At the r²SCAN level, SrSeF6 (space group Fm-3m) shows a density of 2.83 g/cm³, an energy above competing phases of 116 meV/atom and a cohesive energy of 3.80 eV/atom. At the r²SCAN level, a (20-23) slab of hexagonal ScAuGe (scandium gold germanide) (space group P63mc) shows a surface energy of 1.4 J/m². At the a study of an altermagnet's splitting in HSE06 (with r²SCAN+U+rVV10's k-mesh correction) level, orthorhombic FeBrCl (space group Pmn21) (remark: from a coarse k-mesh) shows a mean altermagnetic splitting in HSE06 of 0.061 eV. At the PBE level, InB3N4 (space group P-43m) shows a Poisson's ratio (Hill average) of 0.271, a Vickers hardness (empirical estimate) of 21.38 GPa, a longitudinal speed of sound in a polycrystal of 9.335 km/s, a transverse speed of sound in a polycrystal of 5.234 km/s and an elastic Debye temperature of 861.3 K. At the SevenNet-0 (machine-learned potential) level, tetragonal Cs2NaAuCl6 (cesium sodium gold chloride) (space group I4/mmm) (at 3 GPa) shows a volume of 28 Å³ per atom. According to HSE06, orthorhombic As4S (space group Cmcm) has a calculated least direct gap of 1.12 eV. According to PET-MAD, harmonic (on a structure that the potential relaxed and DFT didn't), Cs2ThBr6 (space group Fm-3m) (at: X) has a lowest optical phonon at Γ (negative if imaginary) by a learned potential of -11 cm⁻¹, a highest phonon at Γ without the LO shift by a learned potential of 179 cm⁻¹, a lowest phonon among the waves that double the cell (negative if imaginary) by a learned potential of 5 cm⁻¹, a most imaginary phonon (negative, or 0 if there is none) by a learned potential of -11 cm⁻¹, a top of the phonon spectrum by a learned potential of 197 cm⁻¹ and a lowest phonon at X (negative if imaginary) by a learned potential of 5 cm⁻¹. According to r²SCAN, tetragonal Ba2La2Cu4O9 (barium lanthanum copper oxide) (space group P4mm) has a largest atomic moment of 0.69 μB, a magnetisation of 0.00 T, a size of the spin polarisation at Fermi level of 0.0 % and a lead of parallel spins over the best other order of -71 meV per magnetic atom. According to PBEsol, Ca3NSb (space group Pm-3m) (-3% biaxial strain in the (111) plane) has a lowest optical phonon at the zone centre (negative if imaginary) of 94.17 cm⁻¹, a mean lattice thermal conductivity at 300 K of 6.935 W/(m K), a lattice thermal conductivity across the c axis at 300 K of 7.165 W/(m K), a lattice thermal conductivity along the c axis at 300 K of 6.475 W/(m K) and a mean lattice thermal conductivity at 300 K with a single isotope of each element of 7.070 W/(m K). According to r²SCAN, hexagonal KBeSb (potassium beryllium antimonide) (space group P-6m2) has a binding energy of a hydrogen-like donor of 103.81 meV, an orbital radius of a hydrogen-like donor of 7.5 Å and a static permittivity that screens a point charge of 9.2. At the r²SCAN level, NaIn3O2F6 (space group P-3m1) shows a lattice thermal conductivity in its best direction at 300 K by the Boltzmann equation in r2SCAN of 6.53 W/(m K), a free path beyond which half of the heat is carried at 300 K by the Boltzmann equation in r2SCAN of 19.2 nm, a mean lattice thermal conductivity with one isotope of each element at 300 K by the Boltzmann equation in r2SCAN of 4.76 W/(m K) and a share of the heat-carrying phonons' scattering that is by four-phonon collisions at 300 K by the Boltzmann equation in r2SCAN of 14 %. At the PBE level, Ti2FeAl (space group Fm-3m) shows a density of 4.99 g/cm³, an energy above competing phases of 141 meV/atom, a cohesive energy of 5.00 eV/atom and a states at Fermi level of 1.23 per eV per atom. According to r²SCAN, tetragonal ScPaF8 (scandium protactinium fluoride) (space group P4/mcc) has a net moment of 0.0 μB per atom. At the r²SCAN level, orthorhombic Zr3As (zirconium arsenide) (space group Pnma) shows a volume of 21 Å³ per atom. At the rev-vdW-DF2 level, HfTiF8 (space group Amm2) shows a density of 4.93 g/cm³. At the r²SCANh level, Na2CrMoS4 (space group P3m1) shows a largest atomic moment of 2.80 μB, a magnetisation of 0.00 T and a lead of parallel spins over the best other order of -67 meV per magnetic atom. According to Boltzmann equation in PET-MAD (on a structure that the potential relaxed and DFT didn't), rhombohedral AuScS2 (gold scandium sulfide) (space group R-3m) (temperature: 300) has a free path beyond which half of the heat is carried at 300 K by the Boltzmann equation in a learned potential of 36.7 nm. According to PET-OMAD-S (machine-learned potential), InGaSeS (space group Pm) (1 + 1 superlattice) has a shear modulus (Hill average) of 20.21 GPa, a Young's modulus (Hill average) of 49.56 GPa, a highest zone-centre vibration of the computed cell of 331.0 cm⁻¹, a Poisson's ratio (Hill average) of 0.226, a longitudinal speed of sound in a polycrystal of 3.244 km/s and a transverse speed of sound in a polycrystal of 1.929 km/s. At the LDA level, rock-salt sodium fluoride shows a volume of 12 Å³ per atom. As measured, it has a volume of 12.44 Å³/atom (303 K, diffraction). At the PBE+D3 level, Al-site Si (SiAl) in tetragonal KAlTe2 (potassium aluminum telluride) (space group I4/mcm) (under -2% of biaxial strain in the (001) plane, 1 in 8) (remark: doubtful: it includes the strain energy of another functional's geometry) shows a substitution energy of 2.0 eV. At the PBE level, CaC2 (space group Pa-3) shows a density of 2.12 g/cm³, an energy above competing phases of 89 meV/atom and a cohesive energy of 5.81 eV/atom. When CaC2 (tetragonal, I4/mmm) is measured, the density is 2.22 g/cm³ (298 K). According to LDA (VWN), trigonal MgZnSSe (space group P3m1) has a mean electron mass of 0.16 electron masses. At the r²SCAN level, monoclinic Na11Pd2Au7 intermetallic (space group C2/m) shows a density of 7.28 g/cm³, an energy above competing phases of 28 meV/atom, a cohesive energy of 2.48 eV/atom and a states at Fermi level of 0.27 per eV per atom. According to r²SCAN+rVV10, orthorhombic ZnAl3As3I2 (space group C2221) has a calculated least direct gap of 2.21 eV.